Simulation summary

Task: estimate the r²SCAN result for Au$_{3}$Sn (Pm$\bar{3}$m, no. 221).
Answer: V/N 19.0 A^3/atom

Task: estimate the PBEsol result for BaGeAs$_{2}$O$_{8}$ (C2/m, no. 12).
Answer: V/N 13.9 A^3/atom

Q: What does r²SCAN give for NbMo$_{3}$Mn$_{8}$ (P3m1, no. 156)?
A: The V/N is 13.9 A^3/atom.

Q: What does r2SCAN+U+rVV10 give for CoTa2O7 (P-1)?
A: The V/N is 11.4 A^3/atom.

Q: What does r²SCAN give for Al$_{3}$Cm$_{3}$Si$_{3}$O$_{12}$N$_{2}$ (C2, no. 5)?
A: The V/N is 11.6 A^3/atom.

Q: What does r2SCAN+SOC give for Ag$_{3}$Zn (P6$_{3}$/mmc, no. 194)?
A: The V/N is 16.4 A^3/atom.

Q: What does r²SCAN give for Th(HSO$_{4}$)$_{2}$(SO$_{4}$) (P$\bar{1}$, no. 2)?
A: The V/N is 12.6 A^3/atom.

Task: estimate the PBEsol result for Ir$_{8}$Ni$_{3}$ (C2/m, no. 12).
Answer: V/N 13.2 A^3/atom

Task: estimate the r²SCAN result for PbZr$_{3}$O$_{8}$ (I$\bar{4}$2m, no. 121).
Answer: V/N 11.7 A^3/atom

Task: estimate the r²SCAN result for Y$_{5}$HfAs$_{6}$ (C2/m, no. 12).
Answer: V/N 23.6 A^3/atom

Q: What does r²SCAN give for K15CuSi16O16N16 (P1)?
A: The V/N is 13.3 A^3/atom.

Q: What does r²SCAN give for CaPtCuGa$_{2}$ (I$\bar{4}$m2, no. 119)?
A: The V/N is 18.2 A^3/atom.

Task: estimate the r²SCAN result for ordered In$_{0.75}$Ga$_{0.25}$ (Pmmn, no. 59).
Answer: V/N 24.9 A^3/atom

Task: estimate the r²SCAN result for CoRhAl$_{5}$ (R3m, no. 160).
Answer: V/N 14.3 A^3/atom

Q: What does r²SCAN give for Cd4Mg3ZnS2Te6 (Cm)?
A: The V/N is 31.0 A^3/atom.

Task: estimate the PET-OMat-S+D3(BJ) (machine-learned potential) result for ordered In$_{0.5}$Ga$_{0.5}$Se (P3m1, no. 156).
Answer: V/N 26.9 A^3/atom

Task: estimate the HSEsol result for Zr$_{2}$FePd (P4/mmm, no. 123) (remark: doubtful).
Answer: V/N 17.6 A^3/atom

Q: What does r²SCAN give for ZrAu$_{5}$Zn$_{4}$ (P4/mmm, no. 123)?
A: The V/N is 16.4 A^3/atom.

Q: What does HSE06 give for infinite-layer CaCuO$_{2}$ (uniaxially strained by +2% along [100])?
A: The V/N is 11.8 A^3/atom.

Task: estimate the r²SCAN result for Gd$_{11}$Ni$_{4}$In$_{9}$ (Cmmm, no. 65).
Answer: V/N 24.2 A^3/atom

Task: estimate the PET-MAD-S 1.6 (machine-learned potential) result for Ga3VO7 (R3m).
Answer: V/N 11.9 A^3/atom

Task: estimate the AM05 result for LaInO$_{3}$ (P6$_{3}$/mmc, no. 194).
Answer: V/N 15.5 A^3/atom
In the lab, LaInO3 (Pnma) shows a volume of 13.97 Å³/atom (295 K, diffraction).

Q: What does PET-OMat-S (machine-learned potential) give for ordered GaP$_{0.5}$Sb$_{0.5}$ (P3m1, no. 156) (uniaxially strained by +0.5% along [1$\bar{1}$00])?
A: The V/N is 25.4 A^3/atom.

Q: What does r²SCAN give for Zn$_{3}$Ga$_{2}$Se$_{6}$ (R3, no. 146) (uniaxially strained by -1% along [0001])?
A: The V/N is 23.8 A^3/atom.

Q: What does LDA give for Ag$_{2}$InBSe$_{4}$ (I$\bar{4}$, no. 82)?
A: The V/N is 22.3 A^3/atom.

Task: estimate the r2SCAN+rVV10 result for rock-salt EuSe (Fm-3m).
Answer: V/N 28.1 A^3/atom
In the lab, it shows a volume of 29.66 Å³/atom (diffraction).

Task: estimate the r²SCAN result for LaScPd$_{2}$Ge$_{2}$ (P$\bar{3}$m1, no. 164).
Answer: V/N 19.9 A^3/atom

Task: estimate the r2SCAN+rVV10 result for Ca$_{2}$ScAsS$_{2}$ (I4/mmm, no. 139).
Answer: V/N 21.9 A^3/atom

Q: What does r2SCAN+U give for Cu$_{2}$MnCl$_{4}$ (Cmmm, no. 65)?
A: The V/N is 20.5 A^3/atom.

Task: estimate the r2SCAN+D4 result for rock-salt BaO (Fm-3m) (-1.2% biaxial strain in the (001) plane).
Answer: V/N 20.8 A^3/atom

Task: estimate the PBEsol result for Ga$_{2}$Te$_{5}$ (I4/m, no. 87).
Answer: V/N 29.9 A^3/atom

Q: What does r2SCAN+rVV10 give for Li$_{2}$ZnSnTe$_{4}$ (Pc, no. 7)?
A: The V/N is 31.0 A^3/atom.